First-principles data

## Ra2CrH6 (space group Fm-3m)
r2SCAN with spin–orbit coupling results
orbital moments (spins along a, Cr): -0.038 μB

## NiPt₅Rh₆ (space group Immm, orthorhombic)
DFT-r2SCAN results
states at the Fermi level: 1.38 per eV per atom

## trirutile lithium hexafluorotitanate
DFT-r2SCAN results
lattice constant a: 4.606 Å
lattice constant c: 8.855 Å
density: 3.107 g/cm³
mean distance to the nearest neighbour: 1.903 Å
shortest distance from F to its first shell of neighbours: 1.878 Å
longest distance from F to its first shell of neighbours: 2.049 Å
measured: a = 4.63, c = 8.935 Å (diffraction)

## CuRhY₂ (space group P4/mmm, tetragonal)
DFT-r2SCAN results
interband ε2 (0.5 eV): 32
interband ε2 (0.75 eV): 22
interband ε2 (1 eV): 16
interband ε2 (1.25 eV): 17
interband ε2 (1.5 eV): 15
interband ε2 (2 eV): 9.5

## La₃N₄Ta (space group Pmn2₁, orthorhombic)
DFT-r2SCAN results
cohesive energy: 6.33 eV/atom
density: 7.00 g/cm³
formation energy with spin-orbit coupling: -1.467 eV/atom

## CdCu₂GeS₂Te₂ (space group C2, monoclinic)
r2SCAN with spin–orbit coupling results
r2SCAN gap with the coupling: 0.36 eV

## At₆HfV (space group P3̄1m, trigonal)
r2SCAN+rVV10 results
volume: 40.0 Å³/atom

## Pd₂SSe (space group P4̄m2, tetragonal)
DFT-r2SCAN results
bulk over shear modulus: 5.82
longitudinal sound speed: 4.29 km/s
transverse sound speed: 1.60 km/s
mean sound speed: 1.82 km/s
Debye temperature: 199 K
minimum lattice thermal conductivity: 0.56 W/(m K)

## Al₂HfPd₃ (space group P3̄m1, trigonal)
DFT-r2SCAN results
resistivity times mean free path along worst axis: 19.3 ×10⁻¹⁶ Ω m²

## CaCu₆La₄S₁₀ (space group P1̄, triclinic), positive charge carriers (holes)
r2SCAN with spin–orbit coupling results
Seebeck coefficient at 900 K (doping 1e+18 per cm³): 702 μV/K
Seebeck coefficient at 900 K (doping 1e+19 per cm³): 504 μV/K
Seebeck coefficient at 900 K (doping 1e+20 per cm³): 309 μV/K
Seebeck coefficient at 900 K (doping 1e+21 per cm³): 132 μV/K

## CuF₅Sc (space group C2/c, monoclinic), T/K = 300
DFT-r2SCAN results
frequency below which heat is carried (50%): 81 cm-1
frequency below which heat is carried (90%): 342 cm-1

## O₃SmV (space group Pnma, orthorhombic)
r2SCAN+U results
density: 7.09 g/cm³
energy above competing phases: -91 meV/atom
measured: density = 7.03 g/cm³ (perovskite, from unit-cell volume)

## AuBiCSc₄ (space group Cmcm, orthorhombic)
DFT-r2SCAN results
mean Bader charge (Sc): 1.58 e
mean Bader charge (Au): -2.29 e
mean Bader charge (C): -2.26 e
mean Bader charge (Bi): -1.78 e

## AgCSc₂Y (space group P4/mmm, tetragonal)
DFT-r2SCAN results
electrons per atom (filled shells, Y 4d): 2.1
band centre from the Fermi level (filled shells, Y 4d): -1.99 eV
electrons per atom (filled shells, Sc 3d): 1.7
band centre from the Fermi level (filled shells, Sc 3d): -1.79 eV
electrons per atom (filled shells, Ag 4d): 9.7
band centre from the Fermi level (filled shells, Ag 4d): -4.82 eV

## La₄S₄Te₃ (space group C2/m, monoclinic)
r2SCAN+rVV10 results
elastic constant (C46): 12.0 GPa

## amorphous As38Ge13Se49
r2SCAN+rVV10 results
remark: a learned potential made the glass
harmonic heat capacity (100 K): 0.220 J/(g K)
harmonic heat capacity (150 K): 0.266 J/(g K)
harmonic heat capacity (200 K): 0.289 J/(g K)
harmonic heat capacity (250 K): 0.301 J/(g K)
harmonic heat capacity (300 K): 0.308 J/(g K)
harmonic heat capacity (400 K): 0.315 J/(g K)